Calculated properties

1. TmNiBeB (space group P212121, #19): PBE compression modulus 128 GPa
2. Gd2Mo2C2N (space group C2/m, #12): r2SCAN ρ_calc 8.76 g/cm3, formation energy with respect to competing phases 59 meV atom⁻¹, atomization energy per atom 6.28 eV atom⁻¹, DOS(EF) 0.35 per eV per atom
3. tetragonal titanium(II) hydride: r²SCAN+rVV10 density of states within about 0.2 eV of the Fermi energy 0.320 states/eV per atom
4. Cs2Au2Hg (space group Cm, #8): optB86b-vdW total magnetic moment per atom 0.00 μB/atom
5. zinc hexathiohypodiphosphate (space group C2/m, #12): HSE06 calculated band gap 3.18 eV [measured: band gap 3.5 eV]
6. TiTaNb2C4 (space group I-4m2, #119): r2SCAN formation energy -0.83 eV atom⁻¹
7. Li3Al2Nb3O12 (space group R-3, #148): r2SCAN formation energy -2.80 eV atom⁻¹
8. AlGa2 (space group Fm-3m, #225): RPBE compression modulus 47 GPa